{"compound": "orthorhombic Fe2O3", "space_group": "Ima2, #46", "method": "r²SCAN+U", "volume [Å³ per atom]": 11.0, "experiment": "Fe2O3 (R-3c): volume 10.06 Å³/atom (diffraction)"}
{"compound": "MgGa2I8", "space_group": "C2/m", "method": "r²SCAN+rVV10", "energy of formation [eV per atom]": -0.72}
{"compound": "cubic RuHgK2Cl6", "space_group": "Fm-3m, #225", "method": "r²SCAN+rVV10", "remark": "the magnetic order is undecided", "largest atomic moment [μB]": 0.86, "magnetisation [T]": 0.00, "size of the spin polarisation at Fermi level [%]": 0.0, "lead of parallel spins over the best other order [meV per magnetic atom]": -1}
{"compound": "bcc Sn", "method": "DFT-r2SCAN", "density of states within about 0.2 eV of the Fermi level [states/eV per atom]": 0.555, "mean Fermi velocity [10⁵ m/s]": 15.44, "energy relative to the diamond structure [meV/atom]": 248.1}
{"compound": "monoclinic Ti2Zr2HfN5", "space_group": "Cm, #8", "system": "B substituting for N (next to 1 Hf, 1 Ti and 4 Zr), 1-in-15 replacement", "method": "DFT-PBEsol", "density of states within about 0.4 eV of the Fermi level [states/eV per atom]": 0.361}
{"compound": "orthorhombic SnBa", "space_group": "Cmcm, #63", "method": "optB88-vdW", "volume [Å³ per atom]": 40.9, "experiment": "volume 38.53 Å³/atom (diffraction)"}
{"compound": "anatase TiO2", "space_group": "I41/amd", "system": "+4.5% biaxial strain in the (110) plane", "method": "DFT (LDA)", "calculated smallest direct gap [eV]": 2.162, "experiment": "unstrained TiO2 (anatase, I41/amd): smallest direct gap 3.98 eV (experiment quoted from earlier work)"}
{"compound": "orthorhombic V2B3", "space_group": "Cmcm, #63", "system": "compare: mixture", "method": "DFT-PBE", "volume in PBE [Å³ per atom]": 8.32, "formation energy in PBE [eV per atom]": -0.806, "experiment": "volume 8.41 Å³/atom (diffraction), formation enthalpy -345.18 kJ/mol, or -0.71551 eV/atom (298 K)"}
{"compound": "monoclinic CrK2Te2", "space_group": "C2/m, #12", "system": "double counting: following, kelvin: 600", "method": "PBEsol+DMFT at 600 K, paramagnetic", "paramagnet's gap by DMFT [eV]": 0.0, "paramagnet's largest lasting local moment along one axis by DMFT [μB]": 4.1, "largest instantaneous local moment along one axis by DMFT [μB]": 4.20}
{"compound": "tetragonal Ga2FeS4", "space_group": "I-4, #82", "method": "r²SCAN+rVV10", "shear modulus [GPa]": 21, "Young's modulus [GPa]": 56}
{"compound": "monoclinic P2TeO7", "space_group": "P2_1/c, #14", "method": "DFT-HSE06", "calculated band gap [eV]": 5.87}
{"compound": "monoclinic AuPdSr2", "space_group": "P2_1/m, #11", "method": "DFT-r2SCAN", "density [g/cm³]": 7.01, "energy above competing phases [meV/atom]": -14, "cohesive energy [eV/atom]": 3.51, "states at Fermi level [per eV per atom]": 0.39}
{"compound": "orthorhombic GaZnON", "space_group": "Pmc2_1, #26", "method": "DFT-r2SCAN", "volume [Å³ per atom]": 11.7}
{"compound": "LaRhPb", "space_group": "P-62m", "system": "(10-10) surface", "method": "DFT-PBE", "surface energy [J/m²]": 0.88}
{"compound": "tetragonal WSCl4", "space_group": "I4, #79", "method": "r²SCAN+D4", "depth of the polar well [meV per atom]": 159.3, "barrier to reversing the polarisation [meV per atom]": 159.3}
{"compound": "rhombohedral InCu", "space_group": "R-3m, #166", "method": "optB88-vdW", "density of states within about 0.2 eV of the Fermi level [states/eV per atom]": 0.360, "mean Fermi velocity [10⁵ m/s]": 12.10}
{"compound": "LiLa2TaO6", "space_group": "C2/m", "method": "an optimally tuned hybrid (PBE-based)", "tuned share of exact exchange at short range [%]": 23.8, "spread of the Wannier function that it's tuned on [Å²]": 1.47}
{"compound": "wurtzite GaN", "system": "lattice parameters set to AlN values", "method": "DFT (LDA)", "elastic constant C33 [GPa]": 500.7, "elastic constant C44 [GPa]": 93.39, "Poisson's ratio (Hill average)": 0.339, "longitudinal speed of sound in a polycrystal [km/s]": 8.064, "transverse speed of sound in a polycrystal [km/s]": 3.981, "elastic Debye temperature [K]": 614.6, "experiment": "GaN (P63mc): Poisson's ratio 0.23 (biaxial strain, survey of literature data, x-ray lattice strain); unstrained GaN (P63mc): C44 105 GPa (single crystal, 300 K), transverse speed of sound 4.444 km/s (single crystal, average of measured single-crystal elastic constants); unstrained GaN (wurtzite, P63mc): C33 379 GPa, longitudinal speed of sound 8 km/s, Debye temperature 600 K"}
{"compound": "tetragonal SnAl3Dy2La10", "space_group": "P4/mmm, #123", "method": "isotropic Eliashberg theory in r²SCAN", "superconducting temperature by isotropic Eliashberg theory [K]": 10.1}
{"compound": "hexagonal Al3CoGd3Ge2", "space_group": "P-62m, #189", "method": "DFT-r2SCAN", "largest atomic moment [μB]": 7.08, "magnetisation [T]": 0.00, "size of the spin polarisation at Fermi level [%]": 0.0, "lead of parallel spins over the best other order [meV per magnetic atom]": -6}
{"compound": "AgBe3AlS5", "space_group": "P31m", "method": "DFT-r2SCAN", "electronic permittivity by r2SCAN": 5.75}
{"compound": "zinc-blende InP", "space_group": "F-43m", "system": "at 1.5 GPa", "method": "HSE06@PBE", "calculated smallest direct gap [eV]": 1.465, "experiment": "InP (zincblende, F-43m) at ambient pressure: band gap 1.34 eV (300 K, direct)"}
{"compound": "monoclinic MgWO6", "space_group": "C2, #5", "method": "DFT-r2SCAN", "density [g/cm³]": 3.22, "energy above competing phases [meV/atom]": 390, "cohesive energy [eV/atom]": 4.95}
{"compound": "cubic Fe3Ti3N", "space_group": "Fd-3m, #227", "method": "DFT-PBEsol", "remark": "the magnetic order is undecided", "largest atomic moment [μB]": 0.71, "magnetisation [T]": 0.16, "size of the spin polarisation at Fermi level [%]": 54, "lead of parallel spins over the best other order [meV per magnetic atom]": 3}